As measured, In2Te3 (F-43m, 180 atoms per cell, diffraction) is found to have a unit cell volume of 6332 Å³. LaF3 (tysonite, hexagonal, P63/mmc, Z = 2) was studied experimentally, and its unit cell volume equals 109.6 Å³. As measured, H7C2SN4Cl (P21/c, Z = 4, 295 K, diffraction) is found to have a unit cell volume of 655.5 Å³. (NH4)2SnCl6 (cubic, Fm-3m, 68 atoms per cell) was studied experimentally, and its unit cell volume equals 1018 Å³. As measured, TiO (Fm-3m, 8 atoms per cell, diffraction) is found to have a unit cell volume of 72.86 Å³. As measured, NiMgSb (cubic fluorite-like, F-43m, Z = 4) is found to have a unit cell volume of 221.2 Å³. As measured, CsAlAgF6 (Pnma, Z = 4, diffraction) is found to have a unit cell volume of 553.2 Å³. As measured, Yb9Mn4Bi9 (Pbam, 44 atoms per cell, 90 K, diffraction) is found to have a unit cell volume of 1301 Å³. As measured, Zn (hexagonal, P63/mmc, 2 atoms per cell) is found to have a unit cell volume of 30.41 Å³. As measured, V3Si (cubic, Pm-3n, 8 atoms per cell, single crystal, 293 K, undeformed, 24.6 at% Si, Kossel X-ray diffraction) is found to have a unit cell volume of 105.6 Å³. KF (NaCl type, Fm-3m, 8 atoms per cell, derived from density with Avogadro number 6.2e23, from measured density) was studied experimentally, and its unit cell volume equals 149.7 Å³. BiSBr (Pnma, Z = 4, diffraction) was studied experimentally, and its unit cell volume equals 312 Å³. As measured, HfNi2Sn (Fm-3m, Z = 4, diffraction) is found to have a unit cell volume of 243 Å³. As measured, Ag2SO4(NH3)4 (H4_17, P-421c, Z = 2) is found to have a unit cell volume of 454.1 Å³. Cr2GeC (P63/mmc, Z = 2, powder XRD) was studied experimentally, and its unit cell volume equals 91.56 Å³. Zr4Fe2N (Fd-3m, 112 atoms per cell, powder, X-ray diffraction) was studied experimentally, and its unit cell volume equals 1816 Å³. As measured, CaO (cubic, Fm-3m, Z = 4, powder, 298 K, X-ray diffraction) is found to have a unit cell volume of 111.3 Å³. As measured, EuScO3 (Pnma, 20 atoms per cell, diffraction) is found to have a unit cell volume of 251.7 Å³. Tl2CdGeTe4 (I-42m, 16 atoms per cell, 175 K, diffraction) was studied experimentally, and its unit cell volume equals 497.3 Å³. Y2Mn2O7 (Fd-3m, 88 atoms per cell) was studied experimentally, and its unit cell volume equals 974 Å³. As measured, SmOI (PbFCl type, P4/nmm, 6 atoms per cell, X-ray powder diffraction) is found to have a unit cell volume of 147.7 Å³. Lu2O2Bi (ThCr2Si2 type, I4/mmm, Z = 2, polycrystal, oxygen-deficient, nominal Lu2O1.0Bi2.0, powder XRD Rietveld) was studied experimentally, and its unit cell volume equals 188.7 Å³. As measured, C9H5N3S (P-1, 36 atoms per cell, 293 K, diffraction) is found to have a unit cell volume of 410.6 Å³. As measured, Hf6CoSb2 (P-62m, 9 atoms per cell, polycrystal, powder XRD) is found to have a unit cell volume of 184.1 Å³. As measured, W5Si3 (tetragonal, I4/mcm, Z = 4) is found to have a unit cell volume of 463.1 Å³. As measured, Zr6Co16Ge7 (Mg6Cu16Si7 type, Fm-3m, Z = 4) is found to have a unit cell volume of 1572 Å³. Ba3AlF9 (Pnma, 104 atoms per cell, diffraction) was studied experimentally, and its unit cell volume equals 1674 Å³. As measured, C6H2O2NCl3 (P-1, Z = 4, 293 K, diffraction) is found to have a unit cell volume of 828.8 Å³. Cs2TlVF6 (Fm-3m, Z = 4, diffraction) was studied experimentally, and its unit cell volume equals 787.4 Å³. As measured, UCu2Si2 (ThCr2Si2 type, I4/mmm, 10 atoms per cell) is found to have a unit cell volume of 157.9 Å³. As measured, ThOs2 (Fd-3m, Z = 8, diffraction) is found to have a unit cell volume of 457.1 Å³. As measured, Yb2O3 (cubic, Ia-3, Z = 16) is found to have a unit cell volume of 1137 Å³.